{"compound": "NaFe5O8", "space_group": "P-3c1", "method": "r2SCAN+U", "mass per unit volume [g/cc]": 4.64, "energy relative to competing phases [meV/atom]": 32}
{"compound": "Ti3Mo5", "space_group": "C2/m", "system": "(010)-oriented surface, 4.5 Å film", "method": "EAM (force field)", "surface energy [J/m²]": 1.85}
{"compound": "Cu2ZnSiSe4", "space_group": "Pmn21", "system": "N on Se's site, site 2a at 0 0.68 0.35, in the growth that favours it most", "method": "r2SCAN with HSE06 band edges", "remark": "further charges may be stable", "defect formation energy of the 0 charge state for E_F at the valence band edge [eV]": 2.73, "defect formation energy of the -1 charge state for E_F at the valence band edge [eV]": 3.11}
{"compound": "Pd(110)/1L phosphorene", "method": "r2SCAN+rVV10 with HSE06 band edges", "remark": "this method failed a lab check: a barrier's change between two contacts, against spectra", "Schottky barrier height for electrons [eV]": 0.594, "Schottky barrier height for holes [eV]": 0.923}
{"compound": "h-TiAl2", "system": "+6.75% shear strain between [100] and [001]", "method": "LDA", "softest optical mode frequency at q = 0 (negative if unstable) [cm⁻¹]": 222.3}
{"compound": "ZnPt2Se3", "space_group": "P-3m1", "method": "HSE06", "computed band gap with SOC [eV]": 0.00}
{"compound": "Pb2TiVO6", "space_group": "I4mm", "method": "r2SCAN+U", "formation energy from the elements [eV per atom]": -2.31}
{"compound": "clinopyroxene MgGeO3", "space_group": "C2/c", "method": "HSE06", "computed band gap [eV]": 4.59, "lab value": "MgGeO3 (Pbca): optical gap 5.68 eV (polycrystal, 295 K, diffuse reflectance)"}
{"compound": "GaAl2N3", "space_group": "P-3m1", "method": "HSE06", "computed band gap [eV]": 4.32, "lab value": "GaAl2N3 (alloy, P63mc): band gap 4.87 eV (film, optical transmittance and reflectance)"}
{"compound": "MgZn3S4", "space_group": "P3m1", "method": "PBEsol", "softest optical mode frequency at q = 0 (negative if unstable) [cm⁻¹]": 50.63, "Tr(κ_L)/3 at 300 K [W/m·K]": 17.91, "in-plane (⊥ c) lattice thermal conductivity at 300 K [W/m·K]": 20.26, "c-axis component of the lattice thermal conductivity tensor at 300 K [W/m·K]": 13.19, "orientation-averaged phonon thermal conductivity at 300 K for isotopically pure material [W/m·K]": 18.80}
{"compound": "Tb4N2Te3", "space_group": "Pnna", "method": "r2SCAN+rVV10 shifted to the HSE06 gap", "remark": "4f levels left out", "computed absorption onset relative to the band gap [eV]": 0.36, "threshold energy for direct absorption of 10 per micrometer [eV]": 2.90, "absorption coefficient at 589 nm from direct transitions [per μm]": 0.00, "photovoltaic efficiency limit of a 0.5 μm film from direct optical transitions [%]": 12.3}
{"compound": "C26H32Cd2N6O12", "space_group": "P-1", "method": "r2SCAN+rVV10", "C45 [GPa]": -4.4, "C46 [GPa]": -0.9, "C56 [GPa]": -1.0}
{"compound": "Zn3BeTe4", "space_group": "P-43m", "system": "hole carriers", "method": "HSE06 + spin-orbit coupling", "peak relaxation-time-normalized power factor at 300 K [×10¹⁰ W/(m K² s)]": 5.9, "peak relaxation-time-normalized power factor at 600 K [×10¹⁰ W/(m K² s)]": 17, "peak relaxation-time-normalized power factor at 900 K [×10¹⁰ W/(m K² s)]": 32}
{"compound": "HfO2", "space_group": "Pca21", "system": "Mo on Hf's site", "method": "DD-RSH-CAM", "remark": "further charges may be stable", "double acceptor level (2-/-) above E_v [eV]": 6.14, "double acceptor level (2-/-) below E_c [eV]": 1.05, "transition level (4-/2-) above E_v [eV]": 6.22, "transition level (4-/2-) below E_c [eV]": 0.97}
{"compound": "FePS", "space_group": "P2_1/c", "system": "at 300 K", "method": "r2SCAN", "median free path ℓ of the phonons that carry heat [nm]": 77, "median group speed of heat-conducting phonon modes [km s⁻¹]": 4.4, "median lifetime of heat-carrying phonons [ps]": 20}
{"compound": "YNi2B2C", "space_group": "I4/mmm", "system": "-2.4% biaxial strain in the (100) plane", "method": "PBEsol", "DOS within ~0.2 eV of E_F [states/eV per atom]": 0.423, "orientationally averaged unscreened plasma frequency [eV]": 4.577, "direction-averaged resistivity scaling figure of merit (ρ_0λ) [10⁻¹⁶ Ω m²]": 10.98, "E_strained − E_unstrained [meV/atom]": 11.50, "average in-plane normal stress (+ tensile, − compressive) [GPa]": -7.944, "lab value": "unstrained YNi2B2C (I4/mmm): plasma energy 4.25 eV (by reflectance and electron energy loss)"}